Calculated properties

K2Na(CO3)(HCO3)·2H2O (Pnma, #62) was studied in r2SCAN+rVV10, where its O 2p orbital occupancy per atom equals 4.9 and its oxygen 2p band centre (filled states only, valence band top at zero) equals -3.24 eV.

Within TASK, LiLa2RuO6 (C2/m, #12) is found to have a maximum atom-resolved spin moment of 2.082 μB. In the lab, LiLa2RuO6 (P21/c) shows an ordered moment of 2.2 μB (powder, for Ru, neutron diffraction).

Within r2SCAN+rVV10, the β-Ta2N(11-2-1)/cubic PbSe(110) interface (remark: this method failed a lab check: work of separation) is found to have a work per unit area to separate the interface into two free surfaces of 1.97 J m⁻².

Y3Rh2Ag (P4/mmm, #123) was studied in HSE06, where its calculated E_gap equals 0.00 eV.

Within r2SCAN+U, Pb2MnWO6 (Fm-3m, #225) is found to have a calculated E_gap of 1.69 eV.

FeGaSbO6 (C2/c, #15) was studied in r2SCAN+U and HSE06, where its ε_∞ equals 7.26, its ε_0 − ε_∞ equals 21.8, its refraction index equals 2.70, its double refraction equals 1.495, its normal-incidence reflectivity from ε_∞ equals 0.210 and its α_e equals 15.6 Å³ per formula unit.

Sr3MoN4 (Pbca) was studied in r²SCAN, where its ΔE_f equals -1.12 eV atom⁻¹.

MnPd2 (Pnma, #62) (calculated at 300 K) was studied in r²SCAN (remark: metallic, and in good metals electrons carry most of the heat; the lattice part leaves out scattering by electrons, so may be too high), where its lattice contribution to the thermal conductivity along a within one grain of size 100 nm equals 3.7 W/mK, its phonon thermal conductivity in the b direction inside one 100 nm grain equals 3.5 W/mK and its c-axis κ_ph within one 100 nm crystallite equals 3.2 W/mK.